Simulation summary

Task: estimate the DFT (PBEsol) result for K2AuBr3Cl (space group Amm2).
Answer: bulk elastic modulus 13 GPa

Q: What does r2SCAN meta-GGA give for tungsten(VI) oxide (WO3) (space group Pbcm)?
A: The EFG tensor eigenvalue Vzz for W is 15.6 ×10²¹ V/m² and the electric field gradient asymmetry η at the tungsten nucleus is 0.90.

Q: What does r2SCAN meta-GGA give for Th2Al2C3 (space group Pnnm)?
A: The interband absorption onset energy is 0.42 eV, the total solar absorptance of an opaque surface is 54 %, the visible transmittance T_vis at a film thickness of 10 nm is 23 %, the bandwidth of hyperbolic dispersion is 0.00 eV and the interband ε2 averaged over 800–2500 nm is 9.3.

Q: What does r2SCAN+rVV10 give for Y8Bi3SbTe4 (space group R-3m)?
A: The maximum ρλ over the transport axes is 21.2 ×10⁻¹⁶ Ω m².

Q: What does r2SCAN with HSE06 band edges give for a V_{Ga} center in ZnGaAlO4 (space group Imma) (in the growth regime where the defect forms most readily)?
A: The midgap formation energy is 4.26 eV.

Task: estimate the rigid-ion Morse (force field) result for rhombohedral alite (tricalcium silicate) (-2.4% biaxial strain parallel to (10-10)).
Answer: mean atomic volume 14 Å^3/atom
As measured, unstrained Ca3SiO5 (R3m) has a volume of 13.10 Å³/atom (diffraction).

Q: What does r2SCAN+rVV10 give for MgCd3Te4 (space group P-43m)?
A: The heat of formation is -0.6 eV atom⁻¹.

Q: What does r2SCAN with HSE06's shift give for a-Sn–Zn–W–O (25.9 at.% Sn, 4.4 at.% Zn, 3.4 at.% W and 66.3 at.% O) (remark: a learned potential made the glass)?
A: The calculated optical band gap (Tauc) is 2.836 eV and the refractive index n at λ = 633 nm is 2.046.

Q: What does r2SCAN meta-GGA give for monazite-type BiPO4 (space group P21/c)?
A: The phonon free energy at 50 K is 82 meV per atom, the phonon free energy at 100 K is 80 meV per atom, the phonon free energy at 200 K is 69 meV per atom, the phonon free energy at 298 K is 51 meV per atom, the phonon free energy at 600 K is -36 meV per atom and the phonon free energy at 1000 K is -203 meV per atom.

Q: What does r2SCAN shifted to the HSE06 gap + SOC give for FrRbAt2 (space group R-3m)?
A: The direct absorption onset at α = 1 μm⁻¹ is 3.02 eV, the calculated absorption edge offset above Eg is 0.02 eV, the direct absorption onset at α = 10 μm⁻¹ is 4.13 eV, the direct-transition absorption coefficient α(589 nm) is 0.00 per μm and the ideal solar cell efficiency for a 0.5 μm thick absorber with direct absorption only is 4.2 %.

Task: estimate the r2SCAN meta-GGA result for the (100) TbVB4 surface (space group Pbam) (outermost layer B (out of TbVB2), subsurface B, TbVB (out of TbVB2) and B).
Answer: half the trace of the surface stress tensor (tensile positive) 0.4 N/m

Task: estimate the r2SCAN meta-GGA result for Ti4CuO2 (space group Cmcm).
Answer: intraband plasma frequency 2.96 eV, Fermi-surface rms average of vF 2.69 ×10⁵ m/s, ρλ 16.0 ×10⁻¹⁶ Ω m², smallest principal plasma frequency 2.62 eV, largest principal plasma frequency 3.39 eV and product of resistivity and electron mean free path along the most favourable axis 12.6 ×10⁻¹⁶ Ω m²

Q: What does HSE06 hybrid DFT give for BaPd2As2 (space group I4/mmm)?
A: The calculated energy band gap is 0.0 eV.
Experiment gives BaPd2As2 (P4/mmm) a band gap of 0 eV (a metal, no gap).

Task: estimate the DD-r2SCANH with spin-orbit coupling result for LaZn3As3 (space group Pnma).
Answer: DD-r²SCANH Eg(min. direct) − Eg(fundamental) 0.17 eV

Q: What does HSE06 with spin-orbit coupling where it matters, over all directions give for Mg4ZnO5 (space group Immm)?
A: The electron band mass is 0.36 m_0.

Q: What does HSE06 + SOC give for p-type carriers in LiReO2F4 (space group P-421m) (remark: The holes are so heavy that they may hop rather than move in bands, which the calculation assumes)?
A: The Seebeck coefficient α for a doping density of 1e+18/cm³ at 900 K is 859 uV/K, the Seebeck coefficient α for a doping density of 1e+19/cm³ at 900 K is 660 uV/K, the Seebeck coefficient α for a doping density of 1e+20/cm³ at 900 K is 462 uV/K and the Seebeck coefficient α for a doping density of 1e+21/cm³ at 900 K is 260 uV/K.